First-principles data

compound  symmetry  system  experiment  theory  result
BaCd  Pm-3m  -  -  DFT-PBEsol  mean linear thermal expansion coefficient at 300 K 19.29 10⁻⁶/K; mean Grüneisen parameter at 300 K 1.197; heat capacity at constant pressure at 300 K 51.56 J/(mol K); entropy at 298.15 K 113.06 J/(mol K)
rutile SnO2  -  initial symmetry Pnnm  linear thermal expansion coefficient = 3.76 10⁻⁶/K (293 to 973 K, mean), linear thermal expansion coefficient = 4 10⁻⁶/K (in the basal plane, 295 K), linear thermal expansion coefficient = 3.92 10⁻⁶/K (cassiterite, single crystal, along c, 313 K), Grüneisen parameter = 0.88, heat capacity = 52.6 J/(mol K) (tetragonal, 298 K)  DFT-PBEsol  lowest optical phonon at the zone centre (negative if imaginary) 102.8 cm⁻¹; mean linear thermal expansion coefficient at 300 K 3.444 10⁻⁶/K; thermal expansion coefficient across the c axis at 300 K 3.146 10⁻⁶/K; thermal expansion coefficient along the c axis at 300 K 4.041 10⁻⁶/K; mean Grüneisen parameter at 300 K 0.752; heat capacity at constant pressure at 300 K 56.61 J/(mol K)
fcc Ca  Fm-3m, no. 225  -  linear thermal expansion coefficient = 22 10⁻⁶/K (α (A1), 273 to 373 K), Grüneisen parameter = 1.09 (fcc), heat capacity = 6.05 cal/(mol K) (298.15 K), standard entropy = 9.9 cal/(mol K) (α, 298 K)  DFT-PBEsol  mean linear thermal expansion coefficient at 300 K 20.11 10⁻⁶/K; mean Grüneisen parameter at 300 K 1.055; heat capacity at constant pressure at 300 K 25.60 J/(mol K); entropy at 298.15 K 42.30 J/(mol K)
Na3LiBe2F8  P21/c  element: Li  -  a learned potential, harmonic, on a structure that the potential relaxed and DFT didn't  ratio of the lowest phonon gap's upper edge to its lower (1 if there is no gap) by a learned potential 1.05; zero-point energy by a learned potential 64.5 meV per atom; vibrational entropy at 298 K by a learned potential 294 J/(mol K); mean frequency of Li's vibrations by a learned potential 324 cm⁻¹; root-mean-square displacement of Li along one axis at 298 K by a learned potential 0.144 Å
Cd3MgS4  P-4m2  -  -  DFT-PBEsol  lowest optical phonon at the zone centre (negative if imaginary) 47.15 cm⁻¹; mean linear thermal expansion coefficient at 300 K 4.120 10⁻⁶/K; mean Grüneisen parameter at 300 K 0.478; heat capacity at constant pressure at 300 K 183.04 J/(mol K); entropy at 298.15 K 269.20 J/(mol K)
rhombohedral CdZnS2  R3m, no. 160  -  -  DFT-PBEsol  lowest optical phonon at the zone centre (negative if imaginary) 55.25 cm⁻¹; mean linear thermal expansion coefficient at 300 K 5.912 10⁻⁶/K; mean Grüneisen parameter at 300 K 0.693; heat capacity at constant pressure at 300 K 91.80 J/(mol K); entropy at 298.15 K 131.40 J/(mol K)
LiF  Fm-3m  -  linear thermal expansion coefficient = 37 10⁻⁶/K (273 to 373 K), Grüneisen parameter = 1.6 (low-temperature limit), heat capacity = 9.67 cal/(mol K) (273 to 293 K, mean over range), standard entropy = 35.65 J/(mol K) (rock-salt, 298 K)  DFT-PBE  mean linear thermal expansion coefficient at 300 K 36.03 10⁻⁶/K; mean Grüneisen parameter at 300 K 1.787; heat capacity at constant pressure at 300 K 43.70 J/(mol K); entropy at 298.15 K 37.94 J/(mol K)
orthorhombic KBe2CN3  Cmcm, no. 63  -  -  PET-MAD, harmonic (on a structure that the potential relaxed and DFT didn't)  ratio of the lowest phonon gap's upper edge to its lower (1 if there is no gap) by a learned potential 1.01; zero-point energy by a learned potential 120.7 meV per atom; vibrational entropy at 298 K by a learned potential 92.4 J/(mol K); harmonic heat capacity at 298 K by a learned potential 91.0 J/(mol K)